First-principles data

YCd3 [Cmcm, #63] was studied in r²SCAN+rVV10, where its density equals 7.73 g/cm³, its energy above competing phases equals -23 meV/atom, its cohesive energy equals 2.42 eV/atom and its states at Fermi level equals 0.45 per eV per atom.
barium bromate [C2/c, #15] was studied in r2SCAN, where its energy above hull equals 119 meV/atom, its cohesive energy equals 3.16 eV/atom and its density equals 3.99 g/cm³.
Ge2H2Cl4 [P21/c, #14] (lattice fixed to that of Si2H2Cl4) was studied in HISS+SOC, where its calculated smallest direct gap equals 6.040 eV.
Within r2SCAN, LaNi2Ga [Pmma, #51] is found to have a permittivity at 633 nm (ε1) of -2.6 and a permittivity at 633 nm (ε2) of 16.
amorphous Sb17Ge15Te47S21 was studied in r²SCAN with HSE06's shift (remark: a learned potential made the glass; this method failed a lab check: Tauc gap, between like materials), where its calculated Tauc gap equals 0.862 eV.
Valence-band holes in CaZrTeO6 [P-31c, #163] was studied in HSE06+SOC (remark: The holes are so heavy that they may hop rather than move in bands, which the calculation assumes), where its highest power factor over relaxation time (300 K) equals 21 ×10¹⁰ W/(m K² s), its highest power factor over relaxation time (600 K) equals 22 ×10¹⁰ W/(m K² s) and its highest power factor over relaxation time (900 K) equals 22 ×10¹⁰ W/(m K² s).
La4ScMg3 [P4/mmm, #123] was studied in r2SCAN, where its nearest neighbours (La–Mg) equals 3.42 Å and its nearest neighbours (La–Sc) equals 3.47 Å.
W2NiPt [Pmm2, #25] (2 GPa) was studied in r2SCAN, where its volume equals 14 Å³ per atom.
Within r²SCAN+rVV10, La2Te2S [Ibam, #72] is found to have a mean Bader basin volume (La) of 23.1 Å³, a mean Bader basin volume (Te) of 45.9 Å³ and a mean Bader basin volume (S) of 28.3 Å³.
Within r²SCAN+rVV10, wurtsalt ZnZrN2 [P3m1] is found to have a bulk modulus of 197 GPa.
Ge5Si3 [Cm, #8] (biaxial ε∥ = +1%, (010) plane) was studied in PET-OMat-S (machine-learned potential), where its energy relative to the unstrained cell equals 2.197 meV/atom and its mean in-plane stress, positive in tension equals 1.563 GPa.
Within r²SCAN+rVV10 shifted to the HSE06 gap, YSbS3 [P21/m, #11] is found to have a calculated onset above band gap of 0.54 eV, an onset of direct absorption at 10 per μm of 2.84 eV, a direct absorption at 589 nm of 1.7 per μm and an efficiency of an ideal solar cell 0.5 μm thick by direct absorption of 19.1 %.
Within r2SCAN, KHfTe2 [R3m, #160] is found to have a bulk modulus of 38 GPa.
The complex formed by Al substituting for Zn and Si substituting for Ga in indium gallium zinc oxide [P2/m, #10] (ordered alloy structure) was studied in HSE06, where its binding energy (positive if they attract) (Fermi level at the valence band's top) equals -0.24 eV, its binding energy (positive if they attract) (Fermi level at mid-gap) equals -0.24 eV, its binding energy (positive if they attract) (Fermi level at the conduction band's bottom) equals -0.24 eV and its binding energy (positive if they attract) (between neutral defects) equals -0.24 eV.
Within HSE06, Sr3Lu4O9 [R3] is found to have a calculated least direct gap of 4.74 eV.
Within r²SCAN+rVV10, CaB2O(OH)6·2H2O [P-1, #2] is found to have a field gradient Vzz (Ca) of -2.40 ×10²¹ V/m², a field gradient's asymmetry (Ca) of 0.64, a quadrupole coupling size (Ca) of 2.37 MHz and a highest NQR line (Ca) of 0.486 MHz.
CoNi4Ag3 [P4mm, #99] was studied in MACE-MPA-0 (machine-learned potential), where its volume equals 14 Å³ per atom.
Within r²SCAN+U, NiAsO3 [P21/c, #14] is found to have a density of 5.03 g/cm³ and an energy above competing phases of 145 meV/atom.
KLiPuCl5 [C2/c] was studied in r²SCAN+U, where its energy above hull equals 42 meV/atom and its density equals 3.19 g/cm³.
Within r2SCAN, La3Rh4In4 [Immm] is found to have a formation energy of -0.7 eV per atom.
Within vdW-DF2, Pd2In3 [P-3m1, #164] is found to have a formation energy of -0.3 eV per atom. As measured, Pd2In3 (P-3m1) has a formation enthalpy of -285 kJ/mol, or -0.591 eV per atom (at 300 K, by direct drop calorimetry).
Ba4MgAu3 [Pmm2] was studied in r2SCAN, where its unscreened plasma energy of free electrons equals 2.93 eV, its least unscreened plasma energy over polarisations equals 2.10 eV, its lowest plasmon equals 7.40 eV, its plasmonic quality −ε1/ε2 at 633 nm equals 0.84, its sunlight absorbed by an opaque piece equals 41 % and its daylight through a 10 nm film equals 54 %.
Within PBEsol, ZnAl2SnSb4 [I-42m, #121] is found to have a formation energy of -0.1 eV per atom.
P63mc CdBr2(0001) [4H polytype] on P-31m CaSb2O6(10-11) was studied in r²SCAN+rVV10, where its work of separation equals 0.235 J/m², its shortest distance across equals 2.94 Å and its interface dipole equals -0.337 eV.
NaCaHoH6 [P-6, #174] was studied in HSE06 (remark: 4f levels left out), where its calculated band gap equals 4.2 eV.
Ho substituting for Cd in AgCuCdSiS4 [I-4, #82] (at the allowed chemical potentials that minimize its formation energy) was studied in r²SCAN with HSE06 band edges, where its formation energy with Fermi level at valence band top (charge +1) equals 0.11 eV, its formation energy with Fermi level at valence band top (charge 0) equals 2.19 eV and its formation energy with Fermi level at valence band top (charge -1) equals 4.95 eV.
Fe4Co [Fmmm, #69] was studied in r2SCAN, where its magnetic moment equals 2.5 μB per atom.
Within r2SCAN, BeHg4S5 [I-4, #82] is found to have a hole mass (harmonic mean over directions) of 0.227 m_e.
FeAl2Ge [Pmma, #51] was studied in r2SCAN, where its formation energy equals -0.2 eV per atom.
interfacial Pt_Mo in MoSi2(110)/Si(001) (0.56×10¹⁴/cm²) was studied in r2SCAN (remark: another sort of site lies lower; an idealized interface; this method failed its lab check), where its segregation energy (from the interior of MoSi2) equals -1.75 eV and its shift of the electron barrier (doped less clean) equals 0.02 eV.
MgNi8 [I4/mmm] was studied in r2SCAN, where its reflectance (450 nm) equals 62 %, its reflectance (550 nm) equals 66 %, its reflectance (633 nm) equals 68 % and its reflectance (650 nm) equals 68 %.
Fr2RbScI6 [Fm-3m, #225] was studied in r²SCAN+rVV10, where its energy above hull equals 50 meV/atom, its density equals 4.56 g/cm³ and its formation energy with spin-orbit coupling equals -1.584 eV/atom.